ilmenite-type magnesium metastannate / r2SCAN meta-GGA / Mg RMS displacement per axis at 0 K: 0.050 angstrom / Sn RMS displacement per axis at 0 K: 0.030 angstrom / O RMS displacement per axis at 0 K: 0.052 angstrom
CsTlNaYCl$_6$ (F$\bar{4}$3m) / GW (G0W0 from PBE) / calculated electronic band gap: 6.6 eV
BaSi$_6$ON$_8$ (Imm2), free carriers (electrons) / HSE06 with spin–orbit coupling / maximum PF/τ at 300 K: 19 ×10¹⁰ W/(m K² s) / maximum PF/τ at 600 K: 40 ×10¹⁰ W/(m K² s) / maximum PF/τ at 900 K: 51 ×10¹⁰ W/(m K² s)
AuNbSe2 (P63/mmc) / r2SCAN meta-GGA / wavelength of the dip in reflectivity: 510 nm / R$_{min}$ at the reflectivity dip: 31 %
monoclinic Tm2CuB4O10 (P21/c) / r2SCAN meta-GGA / u$_{rms}$(Tm) along a at 298 K: 0.062 angstrom / root mean square displacement (RMSD) of Tm along the crystallographic b axis at 298 K: 0.057 angstrom / square root of the c-axis mean-square displacement (MSD) of Tm at 298 K: 0.054 angstrom / u$_{rms}$(Cu) along a at 298 K: 0.058 angstrom / root mean square displacement (RMSD) of Cu along the crystallographic b axis at 298 K: 0.082 angstrom / square root of the c-axis mean-square displacement (MSD) of Cu at 298 K: 0.057 angstrom
La2O2(SO4) (C2/c) / B3LYP / formation enthalpy: -2.9 eV/atom
RbSb (P2$_1$2$_1$2$_1$) / r2SCAN+rVV10 / volume per atom: 42 Å³ per atom [experimental value: volume = 42.17 Å³/atom (diffraction)]
Na$_2$H$_4$BO$_4$Cl (P4/nmm), point defect Br$_\text{Cl}$, site fraction 1/4 / SevenNet-l3i5 (machine-learned potential) / ΔE$_{sub}$: 0.5 eV
HfTi2S6 (P-31m) / r2SCAN+rVV10 / bulk modulus B: 41 GPa
rock-salt MgS (Fm-3m), S vacancy / r2SCAN with HSE06 band edges (remark: further charges may be stable) / zero-phonon line (ZPL) for hole capture at q = +1: 2.09 eV / reorganisation energy λ for hole capture by a centre of charge +1: 0.80 eV / mean phonon energy ħω for hole capture at q = +1: 38 meV / lower bound on the Huang–Rhys factor S for hole capture in charge state +1: 20.8 / classical NMP hole-capture barrier (initial charge state +1): 0.53 eV / PL band maximum ħω_max for radiative capture of a VBM hole in charge state +1: 1.30 eV
NbAu$_2$Co (P4/mmm) / DFT (PBEsol) / volume per atom: 15 Å³ per atom
Sr2Ir4GeAs3 (P-4m2) / r2SCAN meta-GGA / real relative permittivity (n² − k²) at 633 nm: -3.0 / Im(ε) at 633 nm: 13
BiMgO(AsO4) (P-1) / r2SCAN meta-GGA / calculated minimum direct band gap: 4.20 eV / calculated band gap with SOC: 3.78 eV
cubic BaZrO3 (Pm-3m), O vacancy / r2SCAN with HSE06 band edges (remark: further charges may be stable) / number of unpaired spins in charge state +2: 0.00 / number of unpaired spins in charge state +1: 1 / number of unpaired spins in charge state 0: 0.00
zirconium triselenide (P2$_1$/m), uniaxial [010] strain of +2%, laterally clamped / r2SCAN+D3(BJ) / min. optical phonon freq. at Γ (imag. as negative): 46.42 cm^-1
PtCrTe$_4$ (P2/m) / r2SCAN+rVV10 / electron occupation of the 5p subshell per tellurium atom: 4.2 / Te 5p-band center vs. E$_F$ (occupied states): -2.97 eV
Ba4Ir3TaO12 (R-3m), at 600 K / r2SCAN meta-GGA / lattice thermal conductivity (κ$_l$) along [100]: 2.2 W m-1 K-1 / κ$_{ph}$ ∥ b: 2.2 W m-1 K-1 / lattice thermal conductivity κ$_l$ in the c direction: 2.9 W m-1 K-1
CuSe$_3$Br (Pmna) / BEEF-vdW / formation enthalpy: -0.1 eV/atom
Co$_3$Fe(PO$_4$)$_4$ (Pm) / r2SCAN+U and HSE06 / largest thickness-shear coupling k²: 1.2 % / maximum effective transverse piezoelectric stress constant of a clamped thin film: 0.30 C/m2 / maximum harvesting FOM (e$_{31}$,f)²/(ε_0ε_r): 0.73 GPa
C$_4$H$_{14}$ClErO$_9$ (C2/c) / r2SCAN+rVV10 / second-order elastic constant C$_{44}$: 13.0 GPa / second-order elastic constant C$_{55}$: 16.1 GPa / second-order elastic constant C$_{66}$: 28.4 GPa / second-order elastic constant C$_{15}$: -1.2 GPa / second-order elastic constant C$_{25}$: 9.5 GPa / second-order elastic constant C$_{35}$: -8.0 GPa
CdMo$_6$S$_8$ (R$\bar{3}$) / HSE06 hybrid DFT / calculated electronic band gap: 0.0 eV [experimental value: band gap = 0 eV (Chevrel, a metal, no gap)]
Cu$_3$MnO$_4$ (Cc) / r2SCAN+U / formation enthalpy: -1.1 eV/atom
Sr2Cu(PO4)2 (C2/m), at 600 K / r2SCAN meta-GGA / 3rd-order/2nd-order force ratio in percent for thermal displacements with classical statistics: 20 / percent of heat-carrying phonon scattering due to four-phonon processes: 26 / percentage of κ$_{lat}$ carried by phonon coherences: 26
Mn$_3$ZnC (Pm$\bar{3}$m), +2.4% biaxial strain parallel to (110) / MS-B86bl (remark: doubtful) / elastic strain energy: 9.759 meV atom⁻¹